Calculated properties

Formula & Space group & observed & Functional & Remark & Result \\
\hline
Br4H2TmY & P-6m2 & - & r²SCAN+rVV10 & - & conduction-band effective mass 1.70 m_e \\
C4H10F4GeS2 & P21/c & a = 7.115, b = 11.182 Å (single crystal, 120 K, single-crystal X-ray diffraction, on the paper's own axes) & r²SCAN+D3(BJ) & - & b 11.16 Å; unit-cell edge length c 11.84 Å; density 2.163 g cm⁻³; avg. NN distance r_NN 1.320 Å; lattice parameter β (conventional cell) 116.3 degrees; shortest C–neighbor distance in the first coordination shell 1.083 Å \\
Au3Mg4 & I4/mmm & - & DFT-PBEsol & without LO-TO splitting & maximum zone-center phonon frequency (no LO-TO splitting) 317 1/cm \\
La2AuTe & R-3m & - & r²SCAN+rVV10 & - & 5s orbital population per Te atom (occupied states) 1.6; Te 5s-band center vs. E_F (occupied states) -11.77 eV; 5p orbital population per Te atom (occupied states) 4.4; Te 5p-band center vs. E_F (occupied states) -3.44 eV \\
vanadium diphosphide (VP2) & C2/m & - & DFT (r2SCAN) & - & principal EFG component V_zz at the V site 2.89 ×10²¹ V/m²; quadrupole asymmetry parameter for vanadium 0.72; magnitude of the V quadrupole coupling constant 3.63 MHz; V NQR frequency ν_NQR (highest line) 0.735 MHz \\
HgS5Sr2U & Cmc21 & - & r²SCAN+rVV10 & - & mean Bader atomic volume of strontium 19.0 Å³; mean Bader atomic volume of mercury 22.7 Å³; mean Bader atomic volume of uranium 19.5 Å³; mean Bader atomic volume of sulfur 28.2 Å³ \\
Y6C2AsS3 & C2/m & - & DFT (r2SCAN) & - & ρ × λ (worst axis) 45.8 ×10⁻¹⁶ Ω m² \\
BaCu2Zn9 & I41/amd & - & DFT (r2SCAN) & - & mean Bader atomic volume of barium 24.3 Å³; mean Bader atomic volume of copper 14.6 Å³; mean Bader atomic volume of zinc 15.5 Å³ \\